Simulation summary

| Compound | Symmetry | Case | Method | Remark | Result | experiment |
|---|---|---|---|---|---|---|
| Ca<sub>3</sub>Mn<sub>2</sub>Ir<sub>2</sub>O<sub>12</sub> | P1, no. 1 | - | r2SCAN+U | - | mean Bader charge (Ca) 1.60 e; mean Bader charge (Mn) 1.96 e; mean Bader charge (Ir) 2.13 e; mean Bader charge (O) -1.08 e | - |
| Lu<sub>2</sub>WO<sub>6</sub> | P2/c, no. 13 | interstitial Lu (Lu<sub>i</sub>) | r2SCAN with HSE06 band edges | - | emission width at 300 K (hole capture at charge +2) 0.63 eV | - |
| NaWBr<sub>6</sub> | C2/c, no. 15 | - | r2SCAN+U+rVV10 | - | field gradient Vzz (Na) 0.34 ×10²¹ V/m²; field gradient's asymmetry (Na) 0.59; quadrupole coupling size (Na) 0.862 MHz; highest NQR line (Na) 0.455 MHz; field gradient Vzz (W) 19.8 ×10²¹ V/m²; field gradient's asymmetry (W) 0.37 | - |
| La<sub>2</sub>Cu<sub>6</sub>P<sub>3</sub> | P-62m, no. 189 | - | DFT-r2SCAN | - | electrons per atom (filled shells, P 3p) 4.0; band centre from the Fermi level (filled shells, P 3p) -3.97 eV | - |
| La<sub>5</sub>Pt<sub>2</sub>Sn | I4/mcm, no. 140 | - | DFT-r2SCAN | - | hydrostatic bulk modulus 52.7 GPa | - |
| La<sub>4</sub>Si<sub>2</sub>O<sub>7</sub>S<sub>3</sub> | I4<sub>1</sub>/amd, no. 141 | - | DFT-r2SCAN | - | energy above hull 0.0 meV/atom; cohesive energy 6.58 eV/atom; density 5.10 g/cm³ | density = 5.18 g/cm³ (tetragonal, single crystal, calculated from X-ray cell) |
| Sr<sub>5</sub>GeBi<sub>2</sub> | Pnma, no. 62 | - | DFT-r2SCAN | - | r2SCAN gap without the coupling 0.55 eV | - |
| magnesium germanide | Pnma, no. 62 | - | DFT-PBEsol | - | density of states within about 0.4 eV of the Fermi level 0.220 states/eV per atom; shear modulus (Hill average) 24.99 GPa; Young's modulus (Hill average) 65.15 GPa; energy relative to the Fm-3m structure 43.55 meV/atom; Poisson's ratio (Hill average) 0.303; longitudinal speed of sound in a polycrystal 5.119 km/s | Mg2Ge (Fm-3m): shear modulus = 46.9 GPa (single crystal, isotropic average of measured single-crystal elastic constants) |
| NaScBr<sub>3</sub> | P-1, no. 2 | - | DFT-HSE06 | - | sizes of the largest moments within atomic spheres (Sc) 0.61 μB | - |
| Mo<sub>2</sub>IrB<sub>2</sub> | P4/mbm, no. 127 | - | DFT-r2SCAN | - | states at the Fermi level 0.37 per eV per atom | - |
| HfGaAl | Imma, no. 74 | - | DFT-r2SCAN | - | quadrupole coupling size (Ga) 12.8 MHz; highest NQR line (Ga) 6.59 MHz; field gradient Vzz (Al) 1.23 ×10²¹ V/m²; field gradient's asymmetry (Al) 0.85; quadrupole coupling size (Al) 4.37 MHz; highest NQR line (Al) 1.18 MHz | - |
| 1L-SnSb<sub>2</sub>Te<sub>4</sub>/1L-PtTe<sub>2</sub> | - | - | r2SCAN+rVV10 | - | binding energy 15.45 meV/Å²; spacing 3.618 Å; interface dipole 0.012 eV | - |
| TlTaH<sub>2</sub>Cl<sub>8</sub> | P-1, no. 2 | - | r2SCAN+rVV10 | - | distance to the next valence band 0.18 eV | - |
| PbSi<sub>7</sub>C<sub>2</sub>Ge<sub>6</sub> | Imm2, no. 44 | +1.6% strain along [001], no Poisson relaxation | DFT-PBEsol | - | density of states within about 0.4 eV of the Fermi level 0.245 states/eV per atom; energy relative to the unstrained cell 1.740 meV/atom; uniaxial stress, positive in tension 1.835 GPa | - |
| Y<sub>8</sub>AuSb<sub>3</sub>Te<sub>4</sub> | R-3m, no. 166 | - | r2SCAN+rVV10 | - | site moments (Au) 0.05 μB | - |
| InGa4AlNAs5 | Cm | on the lattice of InGa4AlNP5 | DFT-HSE06 | - | theoretical smallest direct gap 0.286 eV | - |
| KCuPuSe<sub>3</sub> | Cmcm, no. 63 | - | r2SCAN+rVV10 | - | volume 26 Å³ per atom | - |
| IGZO | P2/m, no. 10 | substitutional N on the O site paired with substitutional N on the O site (N<sub>O</sub>–N<sub>O</sub>), alloy in an ordered configuration | DFT-HSE06 | N_O–N_O(+4) can rearrange into a lower defect; N_O–N_O(+4) may not be converged; N_O(+5) may not be converged | binding energy (positive if they attract) (Fermi level at the valence band's top) -1.33 eV | - |
| Mg<sub>6</sub>ZnSb | Amm2, no. 38 | - | DFT-r2SCAN | - | permittivity at 633 nm (ε1) -24; permittivity at 633 nm (ε2) 33 | - |
| HfPoSe<sub>4</sub> | P2/m, no. 10 | - | r2SCAN shifted to the HSE06 gap + spin-orbit coupling | - | theoretical onset above band gap 0.16 eV; onset of direct absorption at 10 per μm 1.55 eV; direct absorption at 589 nm 35 per μm; efficiency of an ideal solar cell 0.5 μm thick by direct absorption 28.2 % | - |
| film of cubic YPd<sub>3</sub>(100) on γ-Sr<sub>2</sub>GeSe<sub>4</sub>(010) | - | - | r2SCAN+rVV10 with HSE06 band edges | this method failed a lab check: a barrier's change between two metals on one substrate | electron barrier 0.775 eV; hole barrier 1.86 eV | - |
| rhombohedral Bi2Se3 | R-3m | F on Se's site, site 6c at 0 0 0.21 | DD-RSH-CAM | further charges may be stable | transition level below conduction band (+1/0) 0.00 eV | - |
| ScPt<sub>5</sub> | C2/m, no. 12 | - | DFT-r2SCAN | - | mean Bader basin volume (Sc) 9.0 Å³; mean Bader basin volume (Pt) 17.0 Å³ | - |
| ordered Si<sub>4</sub>Sn<sub>0.5</sub>Ge<sub>2.5</sub>C | Fmm2, no. 42 | shear strain of +1.5% between the [100] and [010] directions | PET-OMat-S (machine-learned potential) | - | energy relative to the unstrained cell 0.606 meV/atom; shear stress 0.629 GPa | - |
| SnGe<sub>4</sub>C | I-4m2, no. 119 | under 3 GPa | HISS | - | lowest optical phonon at the zone centre (negative if imaginary) 62.85 cm⁻¹ | - |
| Rh2ZnAl | P4/mmm | - | DFT-HSE06 | without LO-TO splitting | highest zone-center phonon frequency 349 cm⁻¹ | - |
| Cs3Bi2Ta3O12 | C2/m | - | r2SCAN+rVV10 | - | net magnetic moment 0.0 μB per atom | - |
| Nb4SiTe4 | Pbam | - | DFT-HSE06 | - | theoretical band gap with spin-orbit coupling 0.09 eV | - |
| In4PNSb2 | Amm2 | - | DFT-PBEsol | - | lowest optical phonon at the zone centre (negative if imaginary) 30.82 cm⁻¹ | - |
| SrPt3Ga2 | P6/mmm | - | HISS | - | elastic constant C33 290.1 GPa; elastic constant C44 62.60 GPa; Poisson's ratio (Hill average) 0.289; longitudinal speed of sound in a polycrystal 4.392 km/s; transverse speed of sound in a polycrystal 2.393 km/s; elastic Debye temperature 302.1 K | - |
| CaTe<sub>2</sub> | I4/mcm, no. 140 | positive charge carriers (holes) | r2SCAN + spin-orbit coupling | The undoped crystal's own electrons and holes change the coefficient by 10 μV/K or more up to 10¹⁸ per cm³ at 300 K, up to 10¹⁹ at 600 K and up to 10²⁰ at 900 K, and the second set's often at heavier doping and lower temperature too. Those values, of which some even have their sign reversed, hang on the gap, and on giving electrons and holes the same relaxation time. r2SCAN usually makes a gap too narrow. HSE06 gives these bands a gap of 0.58 eV | Seebeck coefficient at 900 K (doping 1e+18 per cm³) -53 μV/K; Seebeck coefficient at 900 K (doping 1e+19 per cm³) -8 μV/K; Seebeck coefficient at 900 K (doping 1e+20 per cm³) 129 μV/K | - |
| Au2ZnGeS4 | I-42m | - | rev-vdW-DF2 | - | lowest optical phonon at the zone centre (negative if imaginary) -53.56 cm⁻¹ | - |